crystal, symmetry, system, method, remark, result, lab value
cubic K2SrNiN6O12, "Fm-3, no. 202", -, r²SCAN+U, -, average volume of potassium atoms by Bader partitioning 20.3 Å3; average volume of strontium atoms by Bader partitioning 15.9 Å3; average volume of nickel atoms by Bader partitioning 9.2 Å3; average volume of nitrogen atoms by Bader partitioning 7.8 Å3; average volume of oxygen atoms by Bader partitioning 14.6 Å3, -
orthorhombic Ti2Cs3Br9, "Cmc21, no. 36", -, hybrid DFT (HSE06), -, largest sphere-integrated Ti moment magnitude 0.85 μ_B, -
tetragonal ordered KMgAs0.5P0.5, "P4mm, no. 99", "point defect Pr_K, 1b (0.5 0.5 0.28), allowed μi giving the lowest defect E_form", r²SCAN+rVV10 with HSE06 band edges, -, ΔEf(q = +2) with the Fermi energy at the VBM -0.97 eV; ΔEf(q = +1) with the Fermi energy at the VBM 0.48 eV; ΔEf(q = 0) with the Fermi energy at the VBM 2.52 eV; ΔEf(q = -1) with the Fermi energy at the VBM 5.13 eV, -
tetragonal SiC, "P42/mnm, no. 136", -1.6% equibiaxial strain in (001), PBEsol on HSE06 bands + SOC, doubtful, "electron drift mobility at 300 K, perpendicular to the strain plane 1300 cm² V⁻¹ s⁻¹; directionally averaged hole mobility at 300 K 361.7 cm² V⁻¹ s⁻¹; average μh in the strain plane at 300 K 465.4 cm² V⁻¹ s⁻¹; μp normal to the strained plane at 300 K 154.4 cm² V⁻¹ s⁻¹", "SiC (4H, P63mc): hole mobility = 115 cm²/(V s) (298 K, undoped); unstrained SiC (6H, P63mc): electron mobility = 400 cm²/(V s) (300 K, drift mobility, purest material)"
tetragonal PdNbTi2, "P4/mmm, no. 123", -, DFT (r2SCAN), -, imaginary part of the interband dielectric function at 3 eV 15; imaginary part of the interband dielectric function at 5 eV 9.0, -
cubic YOF, "F-43m, no. 216", constrained to the LaOF lattice, DFT (PBEsol), -, calculated band-gap energy 4.75 eV, unstrained YOF (R-3m): band gap = 7.2 eV (powder)
monoclinic ordered Mg0.5Hg0.5Se, "C2/m, no. 12", -, r²SCAN-L, -, enthalpy of formation -0.72 eV per atom, -
orthorhombic Ru2Sr3Ge7, "Cmmm, no. 65", -, DFT (r2SCAN), -, intensity reflection coefficient at 450 nm 50 %; intensity reflection coefficient at 550 nm 47 %; intensity reflection coefficient at 633 nm 52 %; intensity reflection coefficient at 650 nm 54 %, -
monoclinic ordered Hf0.5Zr0.5Br4, "P2, no. 3", -, DFT (r2SCAN), -, shear modulus G 4 GPa; Young's modulus of elasticity 11 GPa, -
Y3MgCu4, R-3m, -, DFT (r2SCAN), -, DOS at the Fermi level 0.61 per eV per atom, -
monoclinic ordered SnS0.5Se1.5, "Cm, no. 8", "two-dimensional structure, 1-layer", HSE06+D3, -, cleaving energy 0.22 J m⁻², -
CdHg3S2Te2, R3m, -2% uniaxial strain along [1-100], Stillinger-Weber (force field), -, strain energy per atom 1.713 meV/atom; stress along the uniaxial loading direction (positive for tension) -0.920 GPa, -
orthorhombic CuLuSrS3, "Cmcm, no. 63", -, DFT (r2SCAN), -, calculated Eg^dir 1.73 eV, -
orthorhombic GdTe3, "Cmcm, no. 63", -, r²SCAN+rVV10, -, exfoliation energy normalised by in-plane area 23.0 meV/Å^2, -
YSi2, P6/mmm, dilute As solute, DFT (r2SCAN), it replaces Si, enthalpy of solution at saturation 1.71 eV; solute relaxation volume 9.5 Å³ per solute atom; strongest solute–vacancy binding energy among neighboring sites 0.46 eV, -
monoclinic Mg4CeN4, "C2/m, no. 12", -, DFT (r2SCAN), -, distance between the nearest magnesium and nitrogen atoms 2.08 Å; distance between the nearest cerium and nitrogen atoms 2.36 Å, -
triclinic AmNaP2S6, "P-1, no. 2", -, DFT (r2SCAN), -, calculated band-gap energy 0.26 eV, -
YCu3Pd4O12, Im-3, -, r²SCAN+U, -, ωp 2.12 eV; root-mean-square Fermi velocity 2.68 ×10⁵ m/s; λ × ρ0 32.6 ×10⁻¹⁶ Ω m²; spin polarization of the current 29 %, -
Sr5(AsO4)3F, P63/m, -, DFT (r2SCAN), -, enthalpy of formation -2.66 eV per atom, -
SrPd2Sb, R-3m, -, DFT (r2SCAN), -, cell volume per atom 23.9 Å³/atom, -
Li2FeSiO4, P21/c, -, r²SCAN+U, -, electron effective mass 0.78 mₑ, -
KLiCrO4, I-4, -, vdW-DF-C09, doubtful, electron effective mass 5.31 mₑ, -
Ca9B6N11, P4mm, no spin, DFT (r2SCAN), -, cell volume per atom 14.5 Å³/atom, -
tetragonal MgRbAs, "P4/nmm, no. 129", -, "the study of doping limits (r²SCAN, against HSE06's band edges)", -, p-type doping limit relative to the valence band maximum -0.49 eV; n-type pinning energy below the CBM -0.40 eV, -
pyrite-type GeN2, -, point defect O_N, r²SCAN with HSE06 band edges, -, charge-state transition level (+/0) referenced to the VBM 1.01 eV; charge-state transition level (+/0) under the CBM 2.85 eV; charge-state transition level (0/-) referenced to the VBM 1.33 eV; charge-state transition level (0/-) under the CBM 2.52 eV, -
NbAu2 on AlGaN2(10-10), -, -, DFT (r2SCAN), -, interface energy 1.43 J m⁻², -
R-3m Sb(0001) on Pbcn MgTe2O5(010), -, -, r²SCAN+rVV10, this method failed a lab check: work of separation, work of interfacial separation 0.28 J m⁻², -
monoclinic ordered Ba0.5Sr0.5LaSe3, "Cm, no. 8", -, DFT (r2SCAN), -, lowest optical-branch frequency at the BZ center (negative for an imaginary mode) 43.32 cm^-1; average high-frequency dielectric constant 5.397; isotropically averaged refractive index n(λ → ∞) 2.323, -
MgBeSn2As4, I-4, -, r²SCAN+rVV10, -, shear modulus G 33 GPa; Young's modulus of elasticity 84 GPa, -
rhombohedral ordered InO3Br0.5Cl0.5, "R3m, no. 160", -, BLYP, -, lowest optical-branch frequency at the BZ center (negative for an imaginary mode) 19.51 cm^-1, -
monoclinic Al5Au7, "C2/m, no. 12", -, DFT (r2SCAN), -, imaginary part of the interband dielectric function at 3 eV 14; imaginary part of the interband dielectric function at 5 eV 4.4, -
ZrO2/Ni interface, -, -, DFT (r2SCAN), a learned potential made the glass, Φm of the separated electrode 4.38 eV; unrelaxed Wad 1.94 J m⁻², -